Task: estimate the r2SCAN result for the (10-11) surface of TiTaGaC (titanium tantalum gallium carbide) (P6<sub>3</sub>mc, No. 186) (top layer half a layer of C, then Ga and Ti and, on the other side, top layer half a layer of C, then Ga and Ta).
Answer: avg. surface energy γ<sub>s</sub> 2.40 J/m² and directionally averaged mean tensile surface stress f 1.5 N/m

Q: What does r2SCAN with spin–orbit coupling give for free carriers (electrons) in Pb<sub>3</sub>TiO<sub>5</sub> (lead titanium oxide) (P2<sub>1</sub>, No. 4)?
A: The peak thermoelectric power factor per relaxation time at 300 K is 12 ×10¹⁰ W/(m K² s), the peak thermoelectric power factor per relaxation time at 600 K is 23 ×10¹⁰ W/(m K² s) and the peak thermoelectric power factor per relaxation time at 900 K is 28 ×10¹⁰ W/(m K² s).

Q: What does r2SCAN give for Sr<sub>4</sub>HfO<sub>6</sub> (strontium hafnium oxide) (R-3c, No. 167) (T = 600 K)?
A: The single-grain lattice thermal conductivity κ<sub>l</sub> (a axis, 100 nm grain) is 1.4 W/(m K), the lattice thermal conductivity along the b axis within a single 100 nm grain is 1.4 W/(m K) and the κ<sub>L</sub> along c in a single 100 nm grain is 1.9 W/(m K).

Q: What does TM give for TiNbAu (P4/nmm)?
A: The formation energy per atom is -0.28 eV per atom.

Q: What does r2SCAN give for Hf4AuC2As (P-6m2)?
A: The EFG tensor eigenvalue V<sub>zz</sub> for As is -3.06 ×10²¹ V/m², the (V<sub>xx</sub> − V<sub>yy</sub>)/V<sub>zz</sub> at the As site is 0.00, the unsigned quadrupole coupling constant (QCC) of As is 23.0 MHz and the frequency of the uppermost As NQR line is 11.5 MHz.

Q: What does r2SCAN give for In2O3 (Pbca) (remark: without LO-TO splitting)?
A: The ω<sub>max</sub>(Γ) is 617 cm-1.
As measured, In2O3 (cubic bixbyite, Ia-3) has a highest zone-centre phonon of 628 cm⁻¹ (powder, 300 K, Raman scattering).

Q: What does HSE06 with spin–orbit coupling give for hole-type charge carriers in Sr<sub>2</sub>Zn<sub>2</sub>O<sub>2</sub>TeS (P3m1, No. 156)?
A: The S (900 K, doping 1e+18 cm⁻³) is 519 uV/K, the S (900 K, doping 1e+19 cm⁻³) is 321 uV/K and the S (900 K, doping 1e+20 cm⁻³) is 132 uV/K.

Task: estimate the r2SCAN+rVV10 result for CaHfSb (P4/nmm).
Answer: interband ε<sub>2</sub> at 0.5 eV 0.50, interband ε<sub>2</sub> at 0.75 eV 5.5, interband ε<sub>2</sub> at 1 eV 11, interband ε<sub>2</sub> at 1.25 eV 17, interband ε<sub>2</sub> at 1.5 eV 17 and interband ε<sub>2</sub> at 2 eV 11

Task: estimate the r2SCAN with HSE06 band edges result for a Ti-on-Hf substitution in hafnium oxide (HfO<sub>2</sub>) (Pca2<sub>1</sub>, No. 29).
Answer: PL FWHM (300 K, hole capture, initial charge -1) 0.64 eV

Q: What does r2SCAN give for BaPdGa intermetallic (P2<sub>1</sub>3, No. 198)?
A: The shortest Pd–Ga bond length is 2.48 angstrom and the shortest Ba–Pd bond length is 3.11 angstrom.

Task: estimate the r2SCAN+rVV10 result for C<sub>3</sub>H<sub>4</sub>KN<sub>3</sub>OS<sub>3</sub> (P-1, No. 2).
Answer: bulk elastic modulus 18 GPa

Q: What does r2SCAN give for YAuOSe (P4/nmm)?
A: The effective mass of holes in the a–b plane is 0.57 m_0 and the c-axis hole mass m<sub>h</sub>,c is 1.4 m_0.

Task: estimate the r2SCAN result for Mo<sub>4</sub>Cr<sub>3</sub>WMn<sub>4</sub>Si<sub>4</sub> (P-43m, No. 215).
Answer: mean density of states in a window of roughly ±0.4 eV centred on E<sub>F</sub> 0.885 states/eV per atom

Q: What does r2SCAN+rVV10 give for a film of ScAs (100) on Cs<sub>2</sub>PtC<sub>2</sub> (10-10) (remark: this method failed a lab check: work of separation)?
A: The work of separation is 0.378 J/m².

Task: estimate the r2SCAN+rVV10 with HSE06 band edges result for a C-on-As substitution in Sr<sub>2</sub>MgAs<sub>2</sub> (strontium magnesium arsenide) (Cmc2<sub>1</sub>, No. 36) (4a position (0, 0.17, 0.73), optimal growth conditions for forming this defect).
Answer: formation energy (E<sub>F</sub> = E<sub>g</sub>/2) 1.94 eV

Q: What does r2SCAN give for La<sub>3</sub>AgGeS<sub>7</sub> (P6<sub>3</sub>, No. 173) (remark: signs depend on the cell's orientation)?
A: The d<sub>14</sub> is -2.9 pC/N, the d<sub>15</sub> is -6.3 pC/N, the d<sub>31</sub> is -6.0 pC/N and the d<sub>33</sub> is 10.4 pC/N.